DFT results

[HSE] LiGaO2 (lithium metagallate) [Cm]: calculated band gap = 3.34 eV [measured: LiGaO2 (Pna21): optical gap = 5.6 eV (at an unstated temperature, on a sample made by ion exchange)]
[r²SCAN] Sr4Al6MoO16 [I-4m2]: average volume per atom = 15.7 Å³/atom
[r²SCAN] Tb4Rh7As6 [Im-3m], (211) slab: surface energy per unit area = 1.41 J m⁻²
[r2SCAN+U] K2NiF5 [P4/mmm]: electron effective mass for density of states calculations = 22 m0, effective DOS N_c (T = 300 K) = 2.5e+21 cm⁻³, CB1–CB2 separation within the CBM spin channel = 1.45 eV, m_h = 1.9 m0, m_dh* = 10 m0, N_v at 300 K = 8.2e+20 cm⁻³
[r2SCAN+rVV10] C5H7N9 [Pc]: E above hull = 252 meV/atom, E_coh per atom = 4.61 eV atom⁻¹, density = 1.54 g/cc
[HSE] K2Y2PaSe6 [C2/m]: calculated band gap = 2.11 eV
[r²SCAN] NaNbS2 [P63/mmc]: NN Nb–S separation = 2.51 Å, NN Na–S separation = 2.80 Å
[r²SCAN] ilmenite NiTiO3 [R-3]: net magnetization = 0.00 μB/atom [measured: saturation moment per atom = 0.446 μB (in a saturating field, 1.5 K, pulsed-field magnetisation)]
[r2SCAN+U] Mn2O3 [C2/c]: bulk modulus = 171 GPa [measured: Mn2O3 (phase not stated): bulk modulus = 169.1 GPa]
[r2SCAN+rVV10] CaZnGa2Ge [I-4m2], (112) slab: workfunction = 3.95 eV
[r²SCAN] ScTiFe4 [F-43m], (110) slab, top layer 2 Fe, then ScTiFe2: workfunction = 3.83 eV
[GGA-PBEsol] GaAlBAs3 [Imm2]: lowest zone-centre optic mode frequency (negative when imaginary) = 74.30 cm-1
[r2SCAN shifted to the HSE06 gap] K3Sm(PO4)2 [P21/m] (remark: 4f levels left out): threshold energy for direct absorption of 1 per micrometer = 7.16 eV, calculated absorption onset energy minus bandgap = 0.32 eV, threshold energy for direct absorption of 10 per micrometer = 7.51 eV, α at 589 nm (direct transitions only) = 0.00 per μm, limiting efficiency of a 0.5-micrometre-thick solar cell based on the direct absorption spectrum = 0.0 %
[r2SCAN+U] Ba3NiSb2O9 [P63/mmc]: bulk modulus = 116 GPa
[r2SCAN+rVV10 shifted to the HSE06 gap] Tl2TiBr2Cl4 [C2/m]: refractive index in the long-wavelength limit = 2.21, ion-clamped dielectric constant = 4.88, n at 589 nm = 2.37, long-wavelength birefringence = 0.007, birefringence Δn at 589 nm = 0.013, Abbe no. = 8.1
[r2SCAN+rVV10] KGaSb4 [Pnma]: normalized first moment of the occupied Sb 5s projected density of states about the VBM = -9.01 eV, Sb 5p orbital occupancy per atom = 3.4, normalized first moment of the occupied Sb 5p projected density of states about the VBM = -2.57 eV
[r2SCAN+rVV10] GaZr4Se8 [R-3m]: average volume per atom = 25.6 Å³/atom
[r2SCAN+rVV10] zinc-blende aluminium arsenide [F-43m]: bulk modulus = 77 GPa [measured: bulk modulus = 74 GPa (X-ray diffraction in a diamond anvil cell)]
[r2SCAN+U] EuCuO2 [R-3m]: average volume per atom = 16.3 Å³/atom [measured: volume = 16.23 Å³/atom (diffraction)]
[r2SCAN+rVV10] BaCuTaSe4 [P21/m]: average electron effective mass = 1.30 m0
[r²SCAN] YAuGa [P-6m2]: real permittivity ε′ at 633 nm = 2.7, dielectric loss factor ε″ at 633 nm wavelength = 17
[r²SCAN] ScZr2N3 [P-3m1], (10-10) slab, slab thickness = 11.1 Å: DOS within ~0.2 eV of E_F = 0.346 states/eV per atom
[r²SCAN] NaCuTe [P4/nmm], neutral V_Te, Te-rich: defect formation energy (no ionic relaxation) = 3.60 eV, Δμ_tot = 0.0 Bohr magnetons
[r²SCAN] Mn3SnGe2 [P6/mmm]: bulk modulus = 70 GPa
[r2SCAN+rVV10] C12H28Cl2CuN4O2 [P-1]: effective hole mass 5° away from the [111] direction = 0.84 m0, effective hole mass 4° away from the [1−11] direction = 10 m0
[r2SCAN + spin-orbit coupling] Ba4CaF10 [I4/m], holes (remark: The holes are so heavy that they may hop rather than move in bands, which the calculation assumes): max. power factor/τ (T = 300 K) = 7.4 ×10¹⁰ W/(m K² s), max. power factor/τ (T = 600 K) = 6.2 ×10¹⁰ W/(m K² s), max. power factor/τ (T = 900 K) = 5.6 ×10¹⁰ W/(m K² s)
[LDA] Cs3AgGe4 [Pmmn]: harmonic average of the effective mass of holes over crystal directions = 0.415 m0
[r2SCAN + spin-orbit coupling] Ti2Mn2Ir2AlSi [P-4m2]: Mn orbital moment for magnetization along the b axis = 0.014 Bohr magnetons, Ir orbital moment for magnetization along the b axis = 0.003 Bohr magnetons, m_orb(Ir) for M ∥ c = -0.001 Bohr magnetons
[LDA against the same mixture relaxed again] Mg3PdCu [Cmcm], compare: mixture: formation energy with respect to competing phases (LDA) = 49 meV/atom
[r²SCAN] LaRu3B2 [P6/mmm]: formation energy per atom = -0.44 eV atom⁻¹
[r2SCAN+U+rVV10] CdI2-type vanadous chloride: V-projected mean phonon frequency = 206 cm-1, Cl-projected mean phonon frequency = 204 cm-1
[r2SCAN+rVV10 shifted to the HSE06 gap] Na5BiTe4 [Immm]: refractive index in the long-wavelength limit = 2.69, ion-clamped dielectric constant = 7.24, n at 589 nm = 3.39, long-wavelength birefringence = 0.135, birefringence Δn at 589 nm = 0.381, threshold energy for direct absorption of 1 per micrometer = 1.99 eV